DFT results

[B3LYP] L21 Ni2ZrSn: θD = 314 K; vs measured: Debye temperature = 318 K (calorimetric, low-temperature specific heat)